Fm-3m TaC(100) on R3m Ga3PO7(11-20)
functional: r²SCAN+rVV10
shortest distance across: 2.02 Å

Cd4Te3S (space group Pmn2_1), hydrogen interstitial defect (H_i)
functional: DD-RSH-CAM
transition level above valence band (+1/-1): 1.67 eV
transition level below conduction band (+1/-1): 0.39 eV

RbCoInF6 (space group C2/c)
functional: HSE06
sizes of the largest moments within atomic spheres (Co): 2.62 μB

K2TlRuBr6 (space group P-1)
functional: HSE06
sizes of the largest moments within atomic spheres (Ru): 0.82 μB

K3P6N11 (space group P4_132)
functional: r²SCAN shifted to the HSE06 gap
onset of direct absorption at 10 per μm: 6.71 eV
direct absorption at 589 nm: 0.00 per μm
efficiency of an ideal solar cell 0.5 μm thick by direct absorption: 0.0 %

Be2SeS (space group I-42d)
functional: r2SCAN
highest phonon frequency: 640 cm-1
mean phonon frequency: 364 cm-1
Debye temperature of the mean phonon frequency: 699 K
widest phonon gap: 133 cm-1
zero point energy: 67.7 meV/atom
isochoric specific heat at 298 K: 0.586 J/(g K)

MnSiN2 (space group Pna2_1)
functional: GW (G0W0@r²SCAN)
computed least direct gap: 4.07 eV
computed band gap with spin-orbit coupling: 3.81 eV
quasiparticle weight at valence top: 0.73
quasiparticle weight at conduction bottom: 0.73
measured: band gap 3.5 eV (powder, diffuse reflectance)

Mg2Cu/GaAs(110) Schottky junction
functional: r²SCAN with HSE06 band edges
remark: this method failed its lab check
electron barrier: 0.71 eV
hole barrier: 0.52 eV

MgCrAs2O7 (space group P2_1/c)
functional: HSE06
sizes of the largest moments within atomic spheres (Cr): 3.10 μB

LiYPdGe (space group F-43m)
functional: PBEsol
remark: doubtful
mean electronic relative permittivity: 21.43
mean lattice thermal conductivity at 300 K: 2.766 W/(m K)
mean lattice thermal conductivity at 300 K with a single isotope of each element: 2.822 W/(m K)
long-wavelength refractive index (mean over directions): 4.630

Cs2CaH2F2 (space group I4/mmm), under 4 GPa
functional: PBEsol
lowest optical phonon at the zone centre (negative if imaginary): 57.25 cm⁻¹
mean electronic relative permittivity: 3.098
long-wavelength refractive index (mean over directions): 1.760
birefringence (extraordinary less ordinary index): -0.019

V2O5·3H2O (space group P1)
functional: r²SCAN+rVV10
density: 2.51 g/cm³
cohesive energy: 4.57 eV/atom
measured: V2O5(H2O)3 (navajoite): density 2.56 g/cm³

Fr2NaMoF6 (space group Fm-3m)
functional: r²SCAN+U
magnetisation: 0.19 T

Mg3FeSi2O8 (space group Pmc2_1)
functional: r²SCAN+U
mean on site force constant (Mg): 170 N/m
mean on site force constant (Fe): 161 N/m
mean on site force constant (Si): 745 N/m
mean on site force constant (O): 292 N/m

Mg3CuAg4 (space group I4/mmm)
functional: r2SCAN
remark: metallic, and in good metals electrons carry most of the heat
bulk over shear modulus: 3.00
longitudinal sound speed: 4.08 km/s
transverse sound speed: 1.96 km/s
mean sound speed: 2.20 km/s
Debye temperature: 255 K
minimum lattice thermal conductivity: 0.67 W/(m K)

RbBrF2 (space group R-3m), fixed CsBrF2 cell
functional: vdW-DF-cx
remark: doubtful
hole mass (harmonic mean over directions): 4.180 m_e